compound, space group, system, theory, remark, result, experiment
MgRbTe₃Y, No. 63, -, r2SCAN+rVV10, -, average electron effective mass 0.54 m_e, -
MnNb₄Ru, No. 59, -, r²SCAN, -, V/N 16 Å³ per atom, -
CaRuO4, I41/amd, -, r²SCAN, -, average electron effective mass 9.10 m_e, -
Bi in place of Ge or Si at the interface of PtSi(110) on Si0.5Ge0.5(111), -, 0.63×10¹⁴ per cm², r²SCAN, the Fermi level reaches a band edge; an idealized interface; this method failed its lab check, n-SBH shift relative to the undoped interface -0.01 eV, -
H₆Rb₂Sn, No. 164, -, MACE-MPA-0 (machine-learned potential), without LO-TO splitting, highest-frequency Γ mode without LO–TO splitting 1498 cm^-1, -
Gd, R-3m, -, r²SCAN, -, second-order elastic constant C11 79.8 GPa; second-order elastic constant C12 25.7 GPa; second-order elastic constant C13 15.1 GPa; second-order elastic constant C33 73.9 GPa; second-order elastic constant C44 20.3 GPa; second-order elastic constant C14 3.4 GPa, -
Cl₉Cs₅Nb₂S₄, No. 71, "Mo_{Nb}, 1 in every 4 substituted", HSE06, -, computed largest energy gap near the Fermi level 1.374 eV; computed electronic gap between occupied and empty levels 1.374 eV; M_tot per cell 1 Bohr magnetons; largest local magnetic moment (spin contribution) 0.805 Bohr magnetons, -
Rb₂Na₄P₆O₁₈·6H₂O, No. 2, -, r2SCAN shifted to the HSE06 gap, -, index of refraction at 589 nm along a principal axis tilted 45° from b 1.49; refractive index at 589 nm at 33° to the c axis 1.51; refractive index at 589 nm for light polarized at 41° to a 1.52, -
MgSe₂Te₂Zn₃, No. 156, -, GGA-PBEsol, -, frequency of the lowest Γ-point optical mode (negative values denote imaginary frequencies) 26.21 cm^-1, -
Ir₂La₃Zn₃, No. 63, -, r2SCAN+rVV10, -, K0 80 GPa, -
KNbF₆ (potassium hexafluoroniobate), No. 132, -, r²SCAN, -, Nb NQCC (absolute value) 12.6 MHz; highest nuclear quadrupole resonance frequency of niobium 2.02 MHz, -
GeLiMgN₅Si₂, No. 4, -, r²SCAN, -, ρ_calc 3.68 g/cm3; decomposition energy (negative if stable) 96 meV atom⁻¹; crystal binding energy relative to isolated atoms 5.04 eV atom⁻¹, -
HfZrPt2Sn2, Pm, -, r²SCAN, -, average Hf Bader charge 1.81 e; average Zr Bader charge 1.75 e; average Pt Bader charge -1.96 e; average Sn Bader charge 0.18 e, -
SrAg2InGa, Imm2, -, r²SCAN, -, G 18.1 GPa; Young's modulus E 49.1 GPa; Poisson's coefficient ν 0.36; ρ_calc 6.86 g/cm3; incompressibility K 56.5 GPa; universal anisotropy 0.84, -
BaV₂O₆ (barium metavanadate), No. 21, -, r²SCAN, -, "band-gap shift per unit pressure -16.6 meV/GPa; computed change in band gap per unit volumetric strain 0.93 eV; computed direct band gap deformation potential ∂Eg,dir/∂ln V 0.67 eV; incompressibility K 56.0 GPa", bulk modulus = 50 GPa (powder X-ray diffraction in a diamond anvil cell below 4 GPa)
junction between GaAs₁₋ₓSbₓ (x = 0.75) and InAs on InP₀.₈₁₂₅Sb₀.₁₈₇₅(001), -, -, HSE06 with spin–orbit coupling, -, ΔEc (InAs relative to GaAs₀.₂₅Sb₀.₇₅) -0.676 eV; ΔEv (GaAs₀.₂₅Sb₀.₇₅ relative to InAs) 0.438 eV; computed band gap Eg of GaAs₀.₂₅Sb₀.₇₅ 0.551 eV; computed band gap Eg of InAs 0.313 eV, -
AsLaMn₂Sb, No. 63, -, PBEsol+SOC, -, density of states within about 0.2 eV of the Fermi energy 0.685 states/eV per atom; largest local magnetic moment (spin contribution) 2.026 Bohr magnetons; maximum absolute site-resolved orbital moment m_orb 0.031 Bohr magnetons, -
Ti6Ta2Nb, Ibam, -, r²SCAN, -, V/N 18 Å³ per atom, -
IrV₇, No. 229, -, r²SCAN, -, net magnetization 0.0 μ_B/atom, -
orthorhombic InS(101)/monoclinic BaBiO₃(001) stack, -, -, r2SCAN+rVV10, -, work per unit area to separate the interface into two free surfaces 1.27 J/m^2; shortest nearest-neighbour distance across the interface 2.04 angstrom; interface dipole barrier 1.62 eV, -
SbSc₄SeTe₂, No. 10, -, r²SCAN, -, Sc 3d electron count per atom (filled states) 1.9; EF-referenced center of mass of the occupied Sc 3d partial DOS -2.80 eV; Sb 5s electron count per atom (filled states) 1.6; EF-referenced center of mass of the occupied Sb 5s partial DOS -10.24 eV; Sb 5p electron count per atom (filled states) 4.0; EF-referenced center of mass of the occupied Sb 5p partial DOS -3.24 eV, -
Ag₄CdS₇Si₂, No. 9, -, r²SCAN, -, average energy of the polar longitudinal-optic modes 26 meV, -
Al₅As₃S₃, No. 25, "C_{As}, crystallographic site 1c, frac. coords. [0.5, 0, 0.26]", HSE06, -, E(0/-) - E_VBM 0.08 eV; E_CBM - E(0/-) 2.23 eV, -
ZnCN₂ (zinc cyanamide), No. 119, -, LDA, -, "frequency of the lowest Γ-point optical mode (negative values denote imaginary frequencies) 187.3 cm^-1; orientationally averaged electronic relative permittivity εr,∞ 3.792; mean long-wavelength refractive index 1.947; extraordinary minus ordinary refractive index 0.679", -